Computed values

orthorhombic BeSiN2 (Pna21) was studied in vdW-DF-cx, where its bulk modulus B equals 223 GPa.
tetragonal lithium copper palladium fluoride LiCuPdF6 (P42nm) was studied in DFT (r2SCAN), where its nearest-neighbour bond length d(Cu–F) equals 1.95 Å, its nearest-neighbour bond length d(Li–F) equals 2.03 Å and its nearest-neighbour bond length d(Pd–F) equals 2.04 Å.
Within DFT (r2SCAN), Na2PdSe2 (Cmc21) is found to have a mean Na on-site force constant of 28 N/m, a mean Pd on-site force constant of 169 N/m and a mean Se on-site force constant of 105 N/m.
trigonal cadmium tantalum niobium oxide Cd2TaNbO6 (P3) was studied in hybrid DFT (HSE06), where its magnetic moment equals 0.00 Bohr magnetons per atom.
monoclinic C14H20N2NaO2P (Cc) was studied in r2SCAN+rVV10, where its nearest-neighbour bond length d(C–H) equals 1.08 Å, its nearest-neighbour bond length d(C–N) equals 1.37 Å, its nearest-neighbour bond length d(C–O) equals 1.44 Å, its nearest-neighbour bond length d(P–N) equals 1.65 Å and its nearest-neighbour bond length d(Na–O) equals 2.30 Å.
hexagonal lanthanum manganese gallium selenide La3MnGaSe7 (P63) was studied in DFT (r2SCAN), where its slowest magnon speed equals 1.2 km/s.
As measured, unstrained SnSe (Fm-3m) has a volume of 27.27 Å³/atom (diffraction). rock-salt SnSe (-1.5% uniaxial strain along [111]) was studied in Hartree-Fock+SOC, where its volume equals 31.1 A^3/atom.
monoclinic barium yttrium bromide BaYBr4 (C2/c) was studied in r2SCAN+rVV10, where its ε″ (interband, 3 eV) equals 0.30 and its ε″ (interband, 5 eV) equals 0.08.